With r²SCAN, we obtain for InV₆Sb [Pm-3] a formation energy of -0.12 eV atom⁻¹. With r²SCAN, we obtain for La2Mg4CoCu [Amm2] a formation energy of -0.09 eV atom⁻¹. With r²SCAN, we obtain for TiCrMnC [P4/nmm] a formation energy of -0.44 eV atom⁻¹. With rMS-RPBEl, we obtain for AgIrSc₂ [P4/mmm] a formation energy of -0.63 eV atom⁻¹. Calculations on TaWO3F3 [R3m] with r²SCAN yield a formation energy of -2.82 eV atom⁻¹. With r2SCAN+rVV10, we obtain for Bi₃PS₂ [C2/c] a formation energy of -0.09 eV atom⁻¹. Calculations on MoO₂Br₂ [Pmm2] with r2SCAN+rVV10 yield a formation energy of -1.39 eV atom⁻¹. In the lab, MoO2Br2 (phase not stated) shows a formation enthalpy of -636 kJ/mol. Calculations on Ba2Pt2Zn [R-3m] with HSE06 yield a formation energy of -0.70 eV atom⁻¹. With optB86b-vdW, we obtain for SnAgBa [P6₃/mmc] a formation energy of -0.50 eV atom⁻¹. With r²SCAN, we obtain for Nb6MoRh [Pm-3] a formation energy of -0.14 eV atom⁻¹. With r²SCAN, we obtain for Os₂PrSi₂ [I4/mmm] a formation energy of -0.74 eV atom⁻¹. With PBEsol, we obtain for Ru₂BC [P-6m2] ((4+4) SL) a formation energy of 0.07 eV atom⁻¹. With HSE06, we obtain for Th₃N₄ [I-43d] a formation energy of -1.59 eV atom⁻¹. When Th3N4 (R-3m) is measured, the formation enthalpy is -1315 kJ/mol (298.15 K, National Bureau of Standards evaluation of thermochemical measurements). With r²SCAN, we obtain for Na4Ag3Cl8 [C2/m] a formation energy of -1.39 eV atom⁻¹. Calculations on W₅V₆Nb [Immm] with r²SCAN yield a formation energy of -0.05 eV atom⁻¹. Calculations on Ga₂YLaO₆ [Pmc2₁] with r²SCAN yield a formation energy of -2.97 eV atom⁻¹.